Crystal & Space group & System & Functional & Remark & Result & expt. \\
\hline
CuAu$_{2}$ & Fmmm & atomic ordering with I4mm symmetry & optB88-vdW & doubtful: it includes the strain energy of another functional's geometry & energy difference ΔE with respect to the I4/mmm ordered configuration -0.219 meV/atom & - \\
defect chalcopyrite cadmium gallium telluride & - & temperature: 300 & HSE06 hybrid DFT & - & lattice thermal conductivity along the c axis at 300 K (BTE, HSE06) 4.11 W m⁻¹ K⁻¹ & - \\
Pt$_{5}$FeV$_{4}$ & P4/mmm & - & r2SCAN meta-GGA & - & atomic volume 14.0 Å³ per atom & - \\
Al$_{2}$Fe$_{4}$C & I4$_{1}$/amd & - & r2SCAN meta-GGA & - & Fe-3d N(E$_{F}$) per eV per Fe atom 0.42; Al-3p N(E$_{F}$) per eV per Al atom 0.071; C-2p N(E$_{F}$) per eV per C atom 0.064 & - \\
NiCuAs2 & P-3m1 & - & PET-OMat-S (machine-learned potential) & - & isotropic shear modulus μ (Hill approximation) 35.25 GPa; VRH-averaged elastic modulus E 95.57 GPa; C11 157.6 GPa; C12 94.45 GPa; C13 74.27 GPa; C33 191.3 GPa & - \\
ZrGeCl6 & C2/m & - & r2SCAN+rVV10 & - & in-plane m$_{e}$* 1.2 m₀; n-type DOS effective mass 3.5 m₀; effective density of states in the conduction band at 300 K 1.6e+20 cm⁻³; spacing of the two lowest CBs 0.15 eV; hole effective mass 0.57 m₀; hole eff. mass (in-plane) 0.40 m₀ & - \\
La$_{4}$GeAsSe$_{2}$ & Imma & Imma-ordered, unlike-pair fraction 62% & r2SCAN meta-GGA & - & atomic volume 29.5 Å³ per atom & - \\
LiNpO$_{6}$P & P$\bar{1}$ & - & r2SCAN meta-GGA & - & d$_{NN}$(P–O) 1.53 Å; d$_{NN}$(Np–O) 1.77 Å; d$_{NN}$(Li–O) 2.01 Å & - \\
Ge$_{4}$Si$_{5}$C$_{3}$ & Cm & pressure: 4 GPa & MACE-MPA-0 (machine-learned potential) & - & atomic volume 17.5 Å³ per atom & - \\
(001) La$_{2}$Ca$_{2}$Li$_{12}$Te$_{3}$ surface & P4/nmm & - & DFT (PBEsol) & - & surface energy per unit area 0.34 J/m2 & - \\
SnAg$_{3}$P$_{7}$ & P2$_{1}$/m & - & r2SCAN meta-GGA & - & bandgap (r2SCAN, SOC not included) 0.71 eV & - \\
RhMgCuO$_{4}$ & Imma & - & r2SCAN meta-GGA & - & mean vibrational frequency 376 cm-1; Debye temperature from the first moment of the phonon density of states 721 K; widest gap in the phonon density of states 6 cm-1; ZPVE 69.9 meV/atom; c$_{V}$(298 K) 0.515 kJ/(kg K) & - \\
Bi$_{2}$OS$_{2}$ & P4/nmm & point defect F$_\text{O}$, under the most favorable growth conditions for the defect & r2SCAN+rVV10 with HSE06 band edges & further charges may be stable & ΔE$_{f}$(q = +1) with the Fermi energy at the VBM -1.00 eV & - \\
V$_{2}$O$_{3}$F$_{3}$ & P1 & - & r2SCAN+U & - & largest on-site spin moment (sphere-integrated) 0.67 μ_B & - \\
C20H13ClO3 & P-1 & - & r2SCAN+rVV10 & - & average volume of carbon atoms by Bader partitioning 10.4 Å^3; average volume of hydrogen atoms by Bader partitioning 6.4 Å^3; average volume of oxygen atoms by Bader partitioning 15.8 Å^3; average volume of chlorine atoms by Bader partitioning 29.5 Å^3 & - \\
MgGeN$_{2}$ (magnesium germanium nitride) & R$\bar{3}$m & under uniaxial strain of -1% in the [11$\bar{2}$0] direction & HSE06@PBE & - & calculated energy band gap 3.59 eV & MgGeN2 (Pna21): band gap 4.28 eV (film, optical transmittance) \\
junction between Al$_{0.5625}$Ga$_{0.4375}$N and In$_{0.25}$Ga$_{0.75}$N, strained to GaN (10$\bar{1}$0) & - & - & HSE06+SOC & this method failed a lab check: barrier for holes & ΔE$_{v}$ (first layer relative to the second layer) -0.547 eV & - \\
Cu$_{3}$AsO$_{6}$ & P$\bar{1}$ & - & r2SCAN meta-GGA & - & atomic volume 10.1 Å³ per atom & - \\
CrNi2Ag & P4/mmm & at 5 GPa & r2SCAN meta-GGA & - & atomic volume 12.0 Å³ per atom & - \\
KVO2(SeO4)·3H2O & P21 & - & r2SCAN meta-GGA & - & K phonon band center 104 cm-1; V phonon band center 363 cm-1; H phonon band center 1683 cm-1; Se phonon band center 333 cm-1; O phonon band center 427 cm-1 & - \\
ZnCoLa & P$\bar{6}$2m & - & r2SCAN meta-GGA & - & net magnetization 0.00 μ_B/atom & - \\
Pt3B & P2221 & - & r2SCAN meta-GGA & - & ε$_{1}$ at 633 nm -5.1; ε$_{2}$ at 633 nm 21 & - \\
NiFeCl5 & C2/c & - & r2SCAN+U+rVV10 & - & d$_{NN}$(Fe–Cl) 2.21 Å; d$_{NN}$(Ni–Cl) 2.35 Å & - \\
VCrMgF$_{6}$ & Pmn2$_{1}$ & - & r2SCAN meta-GGA & - & volumetric mass density 3.63 g/cm³; formation energy ΔE$_{cp}$ relative to the most competing phases 48 meV/atom; cohesive energy 4.85 eV atom⁻¹ & - \\